Hf2RhAs in P21/m / r2SCAN / average atomic basin volume of hafnium from Bader analysis 14.3 Å³ / average atomic basin volume of rhodium from Bader analysis 22.9 Å³ / average atomic basin volume of arsenic from Bader analysis 22.2 Å³
Hg4Cd3Se2Te5 in R3m / Stillinger-Weber (force field) / atomic volume 32 Å³/atom
C$_{14}$H$_{14}$O$_{3}$S in P-1 / r2SCAN+rVV10 / atomic volume 9 Å³/atom
Br4CdCsRb in P21/m, No. 11 / r2SCAN+rVV10 shifted to the HSE06 gap / static index of refraction (electronic only) 1.74 / electronic dielectric constant 3.01 / n(589 nm) 1.77 / long-wavelength refractive-index anisotropy 0.019 / refractive-index anisotropy at 589 nm 0.021 / ν$_{d}$ 30
Pd$_{9}$Bi$_{2}$Sb in P4/mmm / r2SCAN / width of the hyperbolic frequency range 0.00 eV / absorptive part ε$_{2}$ of the interband dielectric function averaged from 800 to 2500 nm 24
LiSO3Br in C2/m / r2SCAN+rVV10 / atomic volume 17 Å³/atom
C$_{10}$H$_{14}$B$_{2}$Cl$_{4}$N$_{2}$O$_{4}$Pt in P-1 / r2SCAN+rVV10 / mean net atomic charge of N from Bader analysis -1.36 e / mean net atomic charge of H from Bader analysis 0.33 e / mean net atomic charge of Pt from Bader analysis 0.53 e / mean net atomic charge of B from Bader analysis 2.31 e / mean net atomic charge of C from Bader analysis 0.08 e / mean net atomic charge of O from Bader analysis -1.43 e
ThP$_{2}$O$_{7}$ in P2$_{1}$, (010) slab / r2SCAN / E$_{surf}$ 0.7 J/m^2
Al$_{9}$Bi$_{2}$Sb$_{9}$ in R3m / r2SCAN / D$_{calc}$ 4.83 g/cm3 / atomisation energy per atom 3.20 eV atom⁻¹
CoBe$_{5}$ in F-43m / r2SCAN / incompressibility K 153 GPa
Sc$_{2}$CuGa$_{3}$ in P3m1 / MACE-MPA-0 (machine-learned potential) / bulk modulus 79 GPa
K$_{2}$Ge$_{2}$Se$_{5}$ in P2$_{1}$/m / r2SCAN+rVV10 shifted to the HSE06 gap / static index of refraction (electronic only) 2.21 / electronic dielectric constant 4.90 / n(589 nm) 2.36 / long-wavelength refractive-index anisotropy 0.038 / refractive-index anisotropy at 589 nm 0.053 / ν$_{d}$ 10
Ca$_{2}$Ta$_{2}$O$_{7}$ in P-1, constrained to the Ca$_{2}$V$_{2}$O$_{7}$ lattice / PBEsol / lowest zone-center optical phonon frequency (negative if imaginary) 47.66 1/cm / average electronic part of the relative permittivity 3.816 / long-wavelength refractive index n$_{∞}$ averaged over polarisation directions 1.953
Li$_{4}$PbSnO$_{6}$ in C2 / r2SCAN / average on-site force constant of Li 38 N/m / average on-site force constant of Pb 396 N/m / average on-site force constant of Sn 442 N/m / average on-site force constant of O 166 N/m
K2PbGeBr6 in R3, at 3 GPa / PBEsol / static ε$_{r}$ 23
monoclinic ZrO$_{2}$, Nb$_{Zr}$–N$_{O}$ pair / HSE06 / metastable (+4/+3) charge transition level above the VBM 1.28 eV / metastable (+4/+3) charge transition level below the CBM 3.92 eV / metastable (+3/+2) charge transition level above the VBM 1.57 eV / metastable (+3/+2) charge transition level below the CBM 3.63 eV / metastable (+2/+1) charge transition level above the VBM 1.79 eV / metastable (+2/+1) charge transition level below the CBM 3.42 eV
tetragonal YSi$_{2}$, Si 2p core-level photoemission, reference: silicon, in space group 227 / r2SCAN / binding energy below the Fermi energy 99.06 eV / XPS binding energy shift 0.27 eV / initial-state term of the binding energy shift ΔE$_{B}$ 0.82 eV / final-state contribution to the core-level shift -0.55 eV
CdSiAsP in Cc, V$_{P}$ / r2SCAN with HSE06 band edges (remark: further charges may be stable) / no-phonon line energy for electron trapping by the defect in charge state 0 1.18 eV / relaxation energy for electron capture in charge state 0 0.33 eV / peak photon energy emitted if electron capture by the 0 charge state is radiative 0.86 eV / PL band width W(300 K) for electron capture by the 0 state 0.32 eV
ScMg$_{2}$Au$_{4}$Al in R-3m / r2SCAN / N(E$_{F}$) including spin-orbit coupling 0.36 per eV per atom
BaPtS$_{2}$ in Cmcm, free carriers (electrons) / HSE06 + SOC / maximum PF/τ at room temperature with a Seebeck coefficient of at least 100 μV/K in magnitude 21 ×10¹⁰ W/(m K² s)
ZnBeGe$_{2}$N$_{4}$ in I-4 / r2SCAN / D$_{calc}$ 5.59 g/cm3 / signed distance to the hull of all other phases (positive above) 38 meV/atom / atomisation energy per atom 4.54 eV atom⁻¹
Mg$_{6}$Sb$_{2}$PN in Fm-3m / r2SCAN / mean net atomic charge of Mg from Bader analysis 1.64 e / mean net atomic charge of Sb from Bader analysis -2.32 e / mean net atomic charge of P from Bader analysis -2.53 e / mean net atomic charge of N from Bader analysis -2.67 e
Sc$_{2}$Al$_{3}$Si$_{2}$ in C2/m / r2SCAN / Sc-site V$_{zz}$ -1.60 ×10²¹ V/m² / (V$_{xx}$ − V$_{yy}$)/V$_{zz}$ at the Sc site 0.28 / Sc NQCC (absolute value) 8.53 MHz / highest zero-field quadrupole resonance frequency of the Sc nuclei 1.81 MHz / Si-site V$_{zz}$ 1.45 ×10²¹ V/m² / (V$_{xx}$ − V$_{yy}$)/V$_{zz}$ at the Si site 0.46
beta-Y$_{5}$Mg$_{24}$, interchange of one Mg atom and one Y atom, charge: 0 / r2SCAN / total energy change on exchanging the positions of two nearby atoms 0.31 eV
Sr2PdO3 in Pmma, no spin / r2SCAN / atomic volume 15 Å³/atom [expt.: Sr2PdO3 (Immm): volume 15.05 Å³/atom (diffraction)]
RbCoTeO$_{6}$ in P312 / r2SCAN+U / m*$_{DOS}$ (electrons) 6.7 m₀ / effective conduction band density of states (300 K) 4.3e+20 cm⁻³ / E(next same-spin CB) − E(lowest CB) 0.04 eV / energy offset to the CBM of the other spin channel 0.39 eV / hole effective mass 3.0 m₀ / hole density-of-states effective mass 3.3 m₀
Sb$_{2}$S$_{2}$Se in R-3m, -2.25% biaxial strain parallel to (0001) / LDA (remark: doubtful: it relaxed to a cell whose proportions differ from the given one's by over 8%) / atomic volume 23 Å³/atom
Ti$_{3}$Mn$_{8}$Ga in P3m1, Mg$_{Ti}$ (next to 12 Mn and 4 Ti), 1-in-9 replacement / PBEsol / substitution energy 1.5 eV
CaY$_{2}$Si$_{3}$O$_{10}$ in P-1 / r2SCAN + SOC / hole-band spin splitting 0.00 meV / coefficient α of the SOC-induced valence-band spin splitting 0.00 eV Å / spin splitting of the conduction band 0.00 meV / spin-splitting parameter α of the conduction band 0.00 eV Å
CoRhAs$_{2}$ in P2$_{1}$/m / PET-OMat-S (machine-learned potential) / formation energy -0.4 eV atom⁻¹
AmMg$_{3}$P$_{3}$ in P6$_{3}$/mmc / r2SCAN / absolute local spin moment on Am including SOC 5.83 Bohr magnetons
RuOCl$_{2}$ in Immm, temperature: 300 K / r2SCAN+rVV10 (remark: These force constants put the top of the spectrum at 860 cm⁻¹, where frozen waves give 912, so the fit is doubtful) / phononic part of the thermal conductivity 45 W m⁻¹ K⁻¹ / monoisotopic lattice thermal conductivity 50 W m⁻¹ K⁻¹ / phonon thermal conductivity κ$_{ph}$ in grains of size 100 nm 24 W m⁻¹ K⁻¹ / lattice thermal diffusivity 24 mm²/s / C$_{V}$ per unit volume 1.90 MJ/(m³ K) / heat-capacity-weighted anharmonic phonon linewidth as a percentage of frequency 0.56